## BeH8SO8 (I-4c2, 72 atoms per cell, diffraction)
Experimental results
cell volume V: 688 Å³

## Ba2CoH6O6 (P21/c, Z = 2, 298 K, diffraction)
Experimental results
cell volume V: 322 Å³